Computed values

When VCrAs2 in Pmc21 is calculated with optB86b-vdW (remark: doubtful: it includes the strain energy of another functional's geometry), the energy of formation is -0.32 eV per atom.

We ran LDA on hexagonal Ti2PBi in P63/mmc (remark: without LO-TO splitting) and found that its top optical phonon is 428 cm⁻¹.

We ran HSE06 on rhombohedral NaZr2SbTe2 in R-3m and found that its lowest optical phonon at the zone centre (negative if imaginary) is 74.96 cm⁻¹.

When monoclinic HfTi2C in C2/m is calculated with r2SCAN, the shear modulus is 59 GPa and the Young's modulus is 153 GPa.

We ran PBEsol on F_O (site 3 of 3) in yavapaiite-type BaZrP2O8 (1 in every 24 substituted) and found that its net spin moment of the cell is 1 μB and its largest spin moment on one atom is 0.267 μB.

When orthorhombic Sr2Ni2In in Cmmm is calculated with r2SCAN, the width of hyperbolic range is 0.00 eV and the mean interband ε2 from 800 to 2500 nm is 27.

We ran r2SCAN on hexagonal Pr3TiSb5 in P63/mcm and found that its superconducting gap without 4f moments is 0.052 meV, its London penetration depth without 4f moments is 73 nm, its coherence length without 4f moments is 1500 nm, its Sommerfeld coefficient with phonon enhancement is 11 mJ/(K² mol of formula units), its states of both spins at Fermi level is 0.38 per eV per atom and its plasma energy is 3.3 eV.

We ran evGW0@PBEsol on rhombohedral ordered AlAs0.8Sb0.2 in R3m (in the Ga5As4Sb lattice) and found that its calculated band gap is 1.29 eV.

We ran r²SCAN+rVV10 on orthorhombic RbCuPaTe3 in Cmcm and found that its calculated least direct gap is 0.75 eV and its calculated band gap with spin-orbit coupling is 0.59 eV.

We ran r2SCAN on monoclinic La2ScRhO6 in P21/c and found that its rms displacement at 298 K (La, a) is 0.074 Å, its rms displacement at 298 K (La, b) is 0.074 Å, its rms displacement at 298 K (La, c) is 0.074 Å, its rms displacement at 298 K (Sc, a) is 0.063 Å, its rms displacement at 298 K (Sc, b) is 0.063 Å and its rms displacement at 298 K (Sc, c) is 0.064 Å.

We ran r²SCAN+U on monoclinic SrMnP2O7 (strontium manganese pyrophosphate) in P21/c and found that its calculated band gap is 4.39 eV.

When tetragonal La2YCu2 in P4/mbm is calculated with r2SCAN, the field gradient Vzz (Cu) is 5.52 ×10²¹ V/m², the field gradient's asymmetry (Cu) is 0.11, the quadrupole coupling size (Cu) is 29.3 MHz and the highest NQR line (Cu) is 14.7 MHz.

When tetragonal HgFeC4N4S4 in I-4 is calculated with r2SCAN, the density of states within about 0.4 eV of the Fermi level is 0.121 states/eV per atom, the spin polarisation near the Fermi level is -99.99 % and the largest spin moment on one atom is 3.484 μB.

When AgZn3GaS5 in C2221 is calculated with r²SCAN with the gap of HSE06, with independent particles, the highest principal long-wave refractive index is 2.35 and the energy of the single oscillator that stands for its dispersion is 6.5 eV.

We ran SOGGA11 on orthorhombic NbPt2 in Immm (-0.8% (001) biaxial strain) and found that its volume is 15.6 Å³ per atom. Experiment gives unstrained NbPt2 (Immm) a volume of 15.60 Å³/atom (diffraction).

We ran r²SCAN+U on monoclinic Ca2Fe(BO3)2 in C2/m and found that its electron density of states mass is 10 m_e, its effective density of conduction states at 300 K is 8.3e+20 per cm³, its distance to the next conduction band of its spin is 0.07 eV, its hole mass is 24 m_e, its hole density of states mass is 19 m_e and its effective density of valence states at 300 K is 2.1e+21 per cm³.

We ran r2SCAN on trigonal MgAs2O6 in P-31m and found that its highest phonon frequency is 793 cm-1, its highest longitudinal phonon frequency at gamma is 793 cm-1, its mean phonon frequency is 457 cm-1, its Debye temperature of the mean phonon frequency is 878 K, its widest phonon gap is 0 cm-1 and its zero point energy is 85.1 meV/atom.

When monoclinic Sc2Hf2O7 in C2/m is calculated with HSE06+BSE, the binding energy of the lowest direct exciton is 0.973 eV, the energy of the lowest bright exciton is 5.517 eV and the refractive index at 589 nm with excitons is 2.043.

When C4H6AgN3O3S in P-1 is calculated with r²SCAN+rVV10, the shear modulus is 9.3 GPa, the Young's modulus is 24.2 GPa, the Poisson ratio is 0.30, the density is 2.51 g/cm³, the hydrostatic bulk modulus is 17.1 GPa and the universal anisotropy index is 2.0.

When wollastonite-1A (calcium metasilicate) is calculated with r2SCAN, the hole mass (at 15° from c) is 6.1 m_e and the hole mass (at 16° from the normal to the ac plane) is 12 m_e.

We ran r2SCAN on orthorhombic Ba8PdAu2N in Cmmm and found that its field gradient Vzz (N) is -0.38 ×10²¹ V/m², its field gradient's asymmetry (N) is 0.89, its quadrupole coupling size (N) is 0.189 MHz and its highest NQR line (N) is 0.184 MHz.

When monoclinic KBe2B3O7(1 1 -2) in C2/c (KBeO-terminated, with Be beneath) is calculated with r2SCAN, the calculated gap at face is 4.26 eV.

We ran r2SCAN on orthorhombic Nb2Rh5Si in Pbam and found that its states at the Fermi level is 0.77 per eV per atom.

We ran HSE06 on trigonal Cs3LiMn2Br9 in P-3m1 and found that its calculated band gap is 0.00 eV.

When ScCo4Sn in F-43m is calculated with r²SCAN + SOC, the orbital moments (spins along a, Sc) is -0.011 μB, the orbital moments (spins along a, Co) is 0.088 μB and the orbital moments (spins along a, Sn) is -0.003 μB.

When rhombohedral RaSrBiAsO6 in R3 is calculated with r2SCAN, the volume is 14.4 Å³ per atom.

We ran PET-MAD-S 1.6 (machine-learned potential) on tetragonal Zr2WSi2 in P4/mbm and found that its volume is 16.9 Å³ per atom.

We ran PBEsol on C_N (site 2 of 2) in orthorhombic B5N3P2 in Imm2 (1 in every 21 substituted) (remark: doubtful: the cell isn't fully relaxed) and found that its substitution energy is 1.22 eV.

We ran r²SCAN+rVV10 on Tl3Bi2ScS6 in C2/m and found that its electrons per atom (filled shells, Sc 3d) is 1.6, its electrons per atom (filled shells, S 3p) is 4.7 and its band centre from the valence band top (filled shells, S 3p) is -2.59 eV.

We ran HSE06 on orthorhombic NaLaTiO4 in Cmc21 and found that its volume is 13.0 Å³ per atom.

We ran PBEsol on monoclinic WTi2O6 in C2 and found that its density of states within about 0.2 eV of the Fermi level is 0.515 states/eV per atom, its spin polarisation near the Fermi level is -4.94 % and its largest spin moment on one atom is 0.306 μB.

When cubic ZrPdSn in F-43m is calculated with r2SCAN (remark: without LO-TO splitting), the top optical phonon is 195 cm⁻¹.